{"formula": "InLuScZn", "sg": "I4/mmm", "case": "under biaxial strain of -1.5% in the (110) plane", "xc": "r2SCAN", "lowest optical phonon frequency at Γ (imaginary shown as negative) [cm^-1]": 69.37}
{"formula": "Mg4OSb2", "sg": "I4/mmm", "case": "in the unit cell of Mg4Bi2O", "xc": "HSE06", "lowest optical phonon frequency at Γ (imaginary shown as negative) [cm^-1]": 88.08}
{"formula": "C11b AlCr2", "sg": "I4/mmm", "case": "ε_[100] = +1%, uniaxial", "xc": "HSE06", "lowest optical phonon frequency at Γ (imaginary shown as negative) [cm^-1]": 249.3}
{"formula": "GdGe2MgPt", "sg": "I-4m2", "xc": "PBEsol", "lowest optical phonon frequency at Γ (imaginary shown as negative) [cm^-1]": 77.59}
{"formula": "AgI6LiPb2", "sg": "R3", "case": "2 GPa", "xc": "r2SCAN", "lowest optical phonon frequency at Γ (imaginary shown as negative) [cm^-1]": 34.16, "mean high-frequency relative permittivity": 5.872, "orientationally averaged refractive index in the long-wavelength limit": 2.423}
{"formula": "SrCaF4", "sg": "I41/amd", "xc": "r2SCAN", "lowest optical phonon frequency at Γ (imaginary shown as negative) [cm^-1]": 119.1}
{"formula": "H2AlBr5", "sg": "P1", "xc": "PET-OMat-S+D3(BJ) (machine-learned potential)", "lowest optical phonon frequency at Γ (imaginary shown as negative) [cm^-1]": 30.54}
{"formula": "Pt8NiPd", "sg": "P4/m", "case": "+1.6% biaxial strain in the (001) plane, other dimensions held", "xc": "CHGNet 0.3.0 (machine-learned potential)", "lowest optical phonon frequency at Γ (imaginary shown as negative) [cm^-1]": 47.70}
{"formula": "ordered In0.4Al0.6As0.4Sb0.6", "sg": "Imm2", "xc": "r2SCAN", "lowest optical phonon frequency at Γ (imaginary shown as negative) [cm^-1]": 40.98}
{"formula": "BaFO2Sc", "sg": "P4/mmm", "xc": "PBEsol", "lowest optical phonon frequency at Γ (imaginary shown as negative) [cm^-1]": -31.58}
{"formula": "CsPbCO3F", "sg": "P-6m2", "xc": "PBEsol", "lowest optical phonon frequency at Γ (imaginary shown as negative) [cm^-1]": -46.14, "mean high-frequency relative permittivity": 3.436, "orientationally averaged refractive index in the long-wavelength limit": 1.854, "birefringence (ne − no)": -0.150}
{"formula": "C2HfSb2Sc3", "sg": "P3m1", "xc": "SevenNet-l3i5 (machine-learned potential)", "lowest optical phonon frequency at Γ (imaginary shown as negative) [cm^-1]": 56.08}
{"formula": "LaPdZn4", "sg": "F-43m", "xc": "PBEsol", "lowest optical phonon frequency at Γ (imaginary shown as negative) [cm^-1]": 26.65}
{"formula": "ordered CaCu2Se0.5S1.5", "sg": "Cm", "xc": "r2SCAN", "lowest optical phonon frequency at Γ (imaginary shown as negative) [cm^-1]": 61.96}
{"formula": "ordered Mg0.25Cd0.75S0.75Se0.25", "sg": "P3m1", "case": "4 GPa", "xc": "LDA", "lowest optical phonon frequency at Γ (imaginary shown as negative) [cm^-1]": 26.60}
{"formula": "Cu2HgSiSe2Te2", "sg": "C2", "xc": "PBEsol", "remark": "doubtful: differences from other cells or methods may come from unequal k-meshes, smearings or other settings", "lowest optical phonon frequency at Γ (imaginary shown as negative) [cm^-1]": 34.68}
{"formula": "InPd2Sr", "sg": "R-3m", "xc": "PBEsol", "lowest optical phonon frequency at Γ (imaginary shown as negative) [cm^-1]": 79.62}
{"formula": "FrHPt", "sg": "Cmcm", "xc": "HSE06", "lowest optical phonon frequency at Γ (imaginary shown as negative) [cm^-1]": 22.62}
{"formula": "ordered Zr0.5Hf0.5Zn2", "sg": "F-43m", "xc": "HSE06", "lowest optical phonon frequency at Γ (imaginary shown as negative) [cm^-1]": 97.55}
{"formula": "PdAu5", "sg": "Cmmm", "case": "on the lattice of NiAu5", "xc": "SevenNet-l3i5 (machine-learned potential)", "lowest optical phonon frequency at Γ (imaginary shown as negative) [cm^-1]": 69.42}
{"formula": "α-cristobalite GeO2", "sg": "P41212", "case": "-1.5% biaxial strain in the (100) plane", "xc": "PBEsol", "lowest optical phonon frequency at Γ (imaginary shown as negative) [cm^-1]": 71.14, "mean high-frequency relative permittivity": 3.032, "orientationally averaged refractive index in the long-wavelength limit": 1.741, "experiment": "unstrained GeO2 (P42/mnm): electronic permittivity 4.4 (along c); unstrained GeO2 (amorphous): refractive index 1.603 (at 656 nm)"}
{"formula": "LiNiTe2", "sg": "R-3m", "xc": "PBEsol", "lowest optical phonon frequency at Γ (imaginary shown as negative) [cm^-1]": 88.59, "ab-plane electron-phonon resistivity at 300 K [μΩ-cm]": 31.22, "phonon-limited resistivity along the c axis at 300 K [μΩ-cm]": 46.28, "electron-phonon interaction constant lambda": 0.676, "electron mean free path (EMFP) at 300 K [nm]": 3.494}
{"formula": "Rh3P3I5F", "sg": "P31m", "xc": "r²SCAN+D3(BJ)", "lowest optical phonon frequency at Γ (imaginary shown as negative) [cm^-1]": 43.73}
{"formula": "Pt2ZnGa2", "sg": "P-3m1", "xc": "HSE12s", "lowest optical phonon frequency at Γ (imaginary shown as negative) [cm^-1]": 92.44}